CsLiBr2 (P4/nmm)
functional: a learned potential, harmonic, at constant volume, on a structure that the potential relaxed and DFT didn't
MLIP harmonic CV(298 K): 95.6 J/(mol K)

MgAgSb (magnesium silver antimonide) (F-43m)
functional: GGA-PBEsol
mean coefficient of linear thermal expansion at T = 300 K: 16.18 10⁻⁶/K
Grüneisen constant γ at 300 K: 1.845
heat capacity at 300 K under constant pressure: 74.31 J/(mol K)
298.15 K entropy: 118.14 J/(mol K)
experiment: linear thermal expansion coefficient = 21 10⁻⁶/K (300 to 693 K, high-temperature powder X-ray diffraction)